According to hybrid DFT (HSE06), K2Te (Fm-3m) has a computed smallest valence-to-conduction band separation at the same k-point of 2.98 eV.

According to hybrid DFT (HSE06), monoclinic NbSbO₄ (Cc, No. 9) has a computed smallest valence-to-conduction band separation at the same k-point of 3.62 eV. In experiments on NbSbO4 (Pna21), the band gap is 3.1 eV (powder, diffuse reflectance).

At the hybrid DFT (HSE06) level, monoclinic Hf₂LaCsS₆ (C2/m, No. 12) shows a computed smallest valence-to-conduction band separation at the same k-point of 3.19 eV.

According to DFT (PBE), RhPS (P213) has a computed smallest valence-to-conduction band separation at the same k-point of 1.67 eV.

According to hybrid DFT (HSE06), Cs2S2O7 (C2) has a computed smallest valence-to-conduction band separation at the same k-point of 6.98 eV.

According to hybrid DFT (HSE06), trigonal CdI (P3̄m1, No. 164) has a computed smallest valence-to-conduction band separation at the same k-point of 2.46 eV.

At the hybrid DFT (HSE06) level, tetragonal Sn₄AuCs₅ (I4̄, No. 82) shows a computed smallest valence-to-conduction band separation at the same k-point of 1.13 eV.

At the hybrid DFT (HSE06) level, hexagonal K₃Ta₃O₁₂B₂ (P6̄2m, No. 189) shows a computed smallest valence-to-conduction band separation at the same k-point of 4.39 eV, a density ρ of 5.55 g/cm³ and a signed distance to the hull of all other phases (positive above) of -19 meV atom⁻¹. Experimentally, it has a band gap of 4.0 eV (tungsten bronze) and a density of 5.61 g/cm³ (single crystal, measured density).

At the hybrid DFT (HSE06) level, Hg3Sb2F12 (P-1) shows a computed smallest valence-to-conduction band separation at the same k-point of 2.76 eV.

According to hybrid DFT (HSE06), trigonal BaSi₂B₂O₈ (P3̄, No. 147) has a computed smallest valence-to-conduction band separation at the same k-point of 7.13 eV.

At the hybrid DFT (HSE06) level, orthorhombic Mn₄CsAsSe₃ (Amm2, No. 38) shows a computed smallest valence-to-conduction band separation at the same k-point of 2.51 eV and a density ρ of 3.82 g/cm³.

At the hybrid DFT (HSE06) level, cubic ThCs₂TeO₆ (Fm3̄m, No. 225) shows a computed smallest valence-to-conduction band separation at the same k-point of 4.45 eV.

At the hybrid DFT (HSE06) level, tetragonal Ta₄MgLi₁₂O₁₇ (I4/m, No. 87) shows a computed smallest valence-to-conduction band separation at the same k-point of 4.26 eV.

At the r2SCAN+rVV10 level, rhombohedral Al₂CaTe₄ (R3̄m, No. 166) shows a computed smallest valence-to-conduction band separation at the same k-point of 0.77 eV.

At the hybrid DFT (HSE06) level, tetragonal CdAc₂O₄ (I4/mmm, No. 139) shows a computed smallest valence-to-conduction band separation at the same k-point of 2.43 eV.

According to hybrid DFT (HSE06), orthorhombic SbTeBr (Pnma, No. 62) has a computed smallest valence-to-conduction band separation at the same k-point of 1.59 eV.

At the DFT (r2SCAN) level, orthorhombic PdNa₂S₂ (Immm, No. 71) (non-spin-polarized) shows a computed smallest valence-to-conduction band separation at the same k-point of 1.47 eV.

At the hybrid DFT (HSE06) level, tetragonal Ta₂BaLi₂O₇ (I4/mmm, No. 139) shows a computed smallest valence-to-conduction band separation at the same k-point of 4.06 eV.

According to hybrid DFT (HSE06), rhombohedral RbGeI₃ (rubidium germanium iodide) (R3c, No. 161) has a computed smallest valence-to-conduction band separation at the same k-point of 1.82 eV and a computed E_gap with SO coupling of 1.71 eV.

According to hybrid DFT (HSE06), K2CdO2 (Ibam) has a computed smallest valence-to-conduction band separation at the same k-point of 2.66 eV.

According to DFT (r2SCAN), monoclinic VFeCaO₅ (C2/c, No. 15) has a computed smallest valence-to-conduction band separation at the same k-point of 1.04 eV.

According to hybrid DFT (HSE06), AgCa2YSe4 (Cmmm) has a computed smallest valence-to-conduction band separation at the same k-point of 2.95 eV.

At the hybrid DFT (HSE06) level, 4H-barium manganite shows a computed smallest valence-to-conduction band separation at the same k-point of 3.48 eV, a density ρ of 6.33 g/cm³ and a signed distance to the hull of all other phases (positive above) of 23 meV atom⁻¹. In experiments on BaMnO3 (β, hexagonal, P63/mmc), the density is 6.11 g/cm³ (X-ray density).

At the r2SCANh level, tetragonal LuCsO₂ (P4/nmm, No. 129) shows a computed smallest valence-to-conduction band separation at the same k-point of 4.21 eV, a density ρ of 6.77 g/cm³ and a signed distance to the hull of all other phases (positive above) of 30 meV atom⁻¹. In the lab, LuCsO2 (phase not stated) shows a density of 7.8 g/cm³.